First-principles data

We ran r2SCAN+D3(BJ) on SnTiS3Se in Pm, monoclinic (under 4 GPa) (remark: without LO-TO splitting) and found that its highest-frequency Γ mode without LO–TO splitting is 362 cm-1.
When HgKBr3 in Pm-3m, cubic is calculated with PET-OMAD-S (machine-learned potential) (remark: without LO-TO splitting), the highest-frequency Γ mode without LO–TO splitting is 158 cm-1.
We ran r2SCAN+rVV10 on UCs2O2Cl4 in C2/m, monoclinic (remark: without LO-TO splitting) and found that its highest-frequency Γ mode without LO–TO splitting is 906 cm-1. When it is measured, the highest zone-centre phonon is 922 cm⁻¹ (infrared spectroscopy).
We ran r2SCAN on ZrMg2N2 in P-3m1, trigonal (-1% [0001] uniaxial strain) (remark: without LO-TO splitting) and found that its highest-frequency Γ mode without LO–TO splitting is 493 cm-1.
When VTi4ZrN6 in R3, rhombohedral is calculated with PET-OMat-S (machine-learned potential) (remark: without LO-TO splitting), the highest-frequency Γ mode without LO–TO splitting is 681 cm-1.
We ran r2SCAN on SrTa4O11 in P6322 (remark: without LO-TO splitting) and found that its highest-frequency Γ mode without LO–TO splitting is 904 cm-1.
When V2O5H2 in C2/m, monoclinic is calculated with r2SCAN+U+rVV10 (remark: without LO-TO splitting), the highest-frequency Γ mode without LO–TO splitting is 2922 cm-1.
We ran r2SCAN on alpha-HfF4 (remark: without LO-TO splitting) and found that its highest-frequency Γ mode without LO–TO splitting is 643 cm-1.
We ran PBEsol on WLuO4 in P2/c, monoclinic (under 10 GPa) (remark: without LO-TO splitting) and found that its highest-frequency Γ mode without LO–TO splitting is 863 cm-1.
We ran PET-MAD-S 1.6 (machine-learned potential) on Ag2InKF4 in Pm, monoclinic (remark: without LO-TO splitting) and found that its highest-frequency Γ mode without LO–TO splitting is 365 cm-1.
When ScNaO2 in I-42d, tetragonal is calculated with r2SCAN (remark: without LO-TO splitting), the highest-frequency Γ mode without LO–TO splitting is 683 cm-1.
When Sn2STe in R-3m, rhombohedral is calculated with PBEsol (remark: without LO-TO splitting), the highest-frequency Γ mode without LO–TO splitting is 212 cm-1.